Simulation summary

compound & space group & system & functional & remark & result & measured \\
\hline
rhombohedral Pb₃Cd₂S₃Te₂ & R3m, #160 & +1.5% uniaxial strain along [1-100] & r²SCAN & - & harmonic average of the effective mass of holes over crystal directions 0.484 m_e; E(ε) − E(0) 0.754 meV/atom; uniaxial normal stress (compression negative) 0.643 GPa & - \\
monoclinic Rb₂Cu₂NpTe₄ & C2/m, #12 & - & r2SCAN+rVV10 shifted to the HSE06 gap & - & long-wavelength refractive index 2.93; ε_∞ 8.61; real refractive index (589 nm) 2.39; long-wavelength Δn 0.690; double refraction for 589 nm light 1.002; optical absorption edge at 1 μm⁻¹ (direct transitions only) 0.81 eV & - \\
β-Mg₂P₂O₇ & C2/m, #12 & S_O, site 8j at 0.23 0.15 0.22 & r2SCAN with HSE06 band edges & further charges may be stable & number of singly occupied orbitals in the +2 charge state 0.00; number of singly occupied orbitals in the +1 charge state 1; number of singly occupied orbitals in the 0 charge state 0.00 & - \\
tetragonal BaO₂ & - & - & TASK & - & computed band gap E_g 3.75 eV & - \\
Sr2CeUO6 & P21/c & - & HSE06 & - & size of the largest magnetic moment inside any cerium atomic sphere 0.94 μB; size of the largest magnetic moment inside any uranium atomic sphere 0.88 μB & - \\
tetragonal PtSn₄ & P4/nbm, #125 & - & r²SCAN & metallic, and in good metals electrons carry most of the heat & ratio of bulk to shear moduli (K/G) 3.07; speed of longitudinal sound waves 3.28 km/s; speed of sound (transverse waves) 1.56 km/s; average sound speed v_avg 1.76 km/s; T_D 181 K; theoretical minimum κ_L 0.43 W/mK & PtSn4 (orthorhombic PtSn4-type, Ccce): Debye temperature 210 K (single crystal, calorimetric, specific heat) \\
orthorhombic HfZr₇(121) slab & Immm, #71 & - & r²SCAN & - & E_vac − E_F 3.81 eV & - \\
monoclinic LaSc₆GaN₈ & C2/m, #12 & - & GGA-PBEsol & - & ΔE_f -1.64 eV atom⁻¹ & - \\
rhombohedral LaZr₄Se₈ & R3̄m, #166 & - & r2SCAN+rVV10 & metallic, and in good metals electrons carry most of the heat & ratio of bulk to shear moduli (K/G) 1.59; speed of longitudinal sound waves 4.17 km/s; speed of sound (transverse waves) 2.44 km/s; average sound speed v_avg 2.71 km/s; T_D 270 K; theoretical minimum κ_L 0.56 W/mK & - \\
Sc2NiIr & P4/mmm & - & r²SCAN & - & DOS at E_F with SOC 0.47 per eV per atom; cohesive energy with SOC 5.54 eV atom⁻¹ & - \\
triclinic Cu₃TaNbO₈ & P1, #1 & - & r²SCAN & - & elastic tensor component C24 25.7 GPa; elastic tensor component C25 -20.3 GPa; elastic tensor component C26 21.8 GPa; elastic tensor component C34 11.0 GPa; elastic tensor component C35 -33.0 GPa; elastic tensor component C36 9.3 GPa & - \\
orthorhombic Ba₂Ag₃Ga & Imm2, #44 & - & r²SCAN & - & net magnetization 0.09 Bohr magnetons per atom & - \\
rhombohedral Y₂B & R3̄m, #166 & - & LDA & - & lowest zone-centre optic mode frequency (negative when imaginary) 112.8 cm^-1 & - \\
tetragonal CaCu₂O₂ & I4₁/amd, #141 & - & r²SCAN & - & V/N 13.1 A^3/atom & - \\
Hf–Si–O glass (16.7 at.% Hf, 16.7 at.% Si and 66.7 at.% O) & - & Al_Si & HSE06 & this method missed its lab check; a learned potential made the glass & 1σ site-to-site variation in the vertical trap level above E_V, charge state change 0 to -1 0.53 eV & - \\
PdGeS & Pca21 & holes & r2SCAN+SOC & The undoped crystal's own electrons and holes change the coefficient by 10 μV/K or more up to 10¹⁸ per cm³ at 300 K, up to 10¹⁹ at 600 K and up to 10²⁰ at 900 K, and the second set's often at heavier doping and lower temperature too. Those values, of which some even have their sign reversed, hang on the gap, and on giving electrons and holes the same relaxation time. r2SCAN usually makes a gap too narrow. HSE06 gives these bands a gap of 0.46 eV & S at carrier concentration 1e+18 cm⁻³ and T = 600 K -87 uV/K; S at carrier concentration 1e+19 cm⁻³ and T = 600 K 225 uV/K; S at carrier concentration 1e+20 cm⁻³ and T = 600 K 237 uV/K; S at carrier concentration 1e+21 cm⁻³ and T = 600 K 112 uV/K & - \\
diamond cubic Si & - & P_Si–Sb_Si center & HSE06 & shallow levels aren't counted & maximum stable defect charge q 2 e; q_min (most negative stable charge) 0 e & - \\
ScHf2Zr4 & R-3m & - & r²SCAN & - & V/N 23.3 A^3/atom & - \\
monoclinic Pd₃ZnB & Cc, #9 & - & r²SCAN & - & elastic tensor component C46 -26.9 GPa & - \\
trigonal NaMn₃S₆ & P3̄m1, #164 & - & r2SCAN+DMFT at 600 K with a fixed double counting, paramagnetic & - & band gap of the paramagnetic state from DMFT 0.0 eV; max. local √⟨m_z²⟩ (DMFT) 3.13 μB; long-time local moment from DMFT 2.85 μB & - \\
rhombohedral Mg₄CdTe₅ & R3m, #160 & - & HSE06 & - & κ_lat (a axis, 300 K, HSE06 BTE) 9.10 W/mK; lattice thermal conductivity κ_b at 300 K from HSE06 BTE calculations 9.10 W/mK; lattice thermal conductivity along the c axis at 300 K (BTE, HSE06) 5.64 W/mK; phonon mean free path at 50% cumulative lattice thermal conductivity at 300 K (BTE, HSE06) 114.0 nm; average isotopically pure lattice thermal conductivity at 300 K (BTE, HSE06) 8.23 W/mK; 4ph share of the total scattering rate of heat-carrying phonons at 300 K (HSE06 phonon BTE) 19.8 % & - \\
hexagonal NdCuIn & P6̄2m, #189 & - & r²SCAN & - & CIELAB lightness L* 78; CIE 1976 a* coordinate -4; b* 6; C* (CIELAB color) 7 & - \\
trigonal KP₂TeO₈ & P3̄, #147 & - & r²SCAN & - & number of 3p electrons per potassium atom in filled states 6.0; K 3p-band center vs. VBM (occupied states) -11.99 eV; number of 3p electrons per phosphorus atom in filled states 1.1; P 3p-band center vs. VBM (occupied states) -6.18 eV; number of 5s electrons per tellurium atom in filled states 1.4; Te 5s-band center vs. VBM (occupied states) -9.70 eV & - \\
rhombohedral CuMoBr₆ & R3̄, #148 & - & r2SCAN+U+rVV10 & - & ΔE_f -0.50 eV atom⁻¹ & - \\
monoclinic BiCuIrO₆ & Pc, #7 & - & r2SCAN+U & - & Néel transition temperature 71 K; MFA critical temperature T_c 124 K; paramagnetic Curie temperature θ_p -81 K; magnon band width 73 meV; maximum magnon velocity 14 km/s; lowest magnon velocity 5.5 km/s & - \\
CrNpOS2 & C2/m & - & r²SCAN & - & net magnetization 0.80 Bohr magnetons per atom & - \\
orthorhombic HgZnSe₂ & Pna2₁, #33 & V_Hg & r2SCAN+rVV10 with HSE06 band edges & further charges may be stable & ZPL energy for electron capture by the -1 charge state 0.64 eV; lattice relaxation energy for electron capture by the -1 charge state 0.11 eV; emission peak energy for radiative electron capture in charge state -1 0.53 eV; FWHM at 300 K of the luminescence from electron capture by a centre of charge -1 0.17 eV & - \\
tetragonal MoFe₂Ni & P4/mmm, #123 & - & r2SCAN+SOC & - & orbital moment per Fe atom (M ∥ a) 0.037 μB; orbital moment per Ni atom (M ∥ a) 0.032 μB & - \\
orthorhombic La₃Rh₂Ga₉ & Immm, #71 & - & r²SCAN & - & electric field gradient V_zz at Rh -1.19 ×10²¹ V/m²; asymmetry parameter η of the Rh EFG tensor 0.77 & - \\
triclinic C₁₄H₁₀O₄Sn & P1̄, #2 & - & r2SCAN+rVV10 & - & number of 5s electrons per tin atom in filled states 1.7; Sn 5s-band center vs. VBM (occupied states) -3.70 eV; number of 5p electrons per tin atom in filled states 1.2; Sn 5p-band center vs. VBM (occupied states) -3.02 eV; number of 1s electrons per hydrogen atom in filled states 0.7; H 1s-band center vs. VBM (occupied states) -5.82 eV & - \\
orthorhombic Mg₃Sn₂O₇ & Cmc2₁, #36 & - & r2SCANh & - & computed band gap E_g 4.24 eV & - \\
rhombohedral La₂MgHfO₆ & R3̄, #148 & - & r²SCAN & - & cohesive energy with SOC 6.86 eV atom⁻¹ & - \\